Calculated properties

ZrF4 (space group P21/c, no. 14) | r²SCAN | energy spacing of the two uppermost valence bands: 0.00 eV
Pd2NiAl (space group I4/mmm, no. 139) | r²SCAN | width of the hyperbolic region: 0.00 eV | average imaginary part of the interband relative permittivity (800–2500 nm): 43
(001) Ti3CuAl2 surface (space group P2/m, no. 10), 13.7 Å thin film | rev-vdW-DF2 | work function: 4.31 eV
In4SeS (space group Amm2) | HSE | cell volume per atom: 26.1 Å3/atom
MAB phase Mn2AlB2 (space group Cmmm), double counting: fixed, kelvin: 600 | PBEsol+DMFT at 600 K with a fixed double counting, paramagnetic | PM-state E_gap (DMFT): 0.0 eV | mass enhancement m*/m from DFT+DMFT: 2.10 | Sommerfeld parameter γ per f.u. in dynamical mean-field theory (DMFT): 34.5 mJ/(mol K²) | DMFT persistent local moment: 0.80 μB | DMFT instantaneous local magnetic moment: 2.05 μB; vs measured: Mn2AlB2 (Cmmm): band gap 0 eV (metallic, no gap)
MnTiS4 (space group P2/m, no. 10) | r²SCAN+rVV10 | shortest Mn–S bond length: 2.35 Å | shortest Ti–S bond length: 2.41 Å
MgCuAs (space group P4/nmm) | r²SCAN | G: 38.9 GPa | Young's modulus E: 101 GPa | Poisson's ratio σ: 0.31 | mass per unit volume: 5.50 g cm⁻³ | bulk modulus (K): 86.5 GPa | universal elastic anisotropy index: 1.8
SbAsTe3 (space group Pnma, no. 62) | r²SCAN+rVV10 | shortest As–Te bond length: 2.64 Å | shortest Sb–Te bond length: 2.91 Å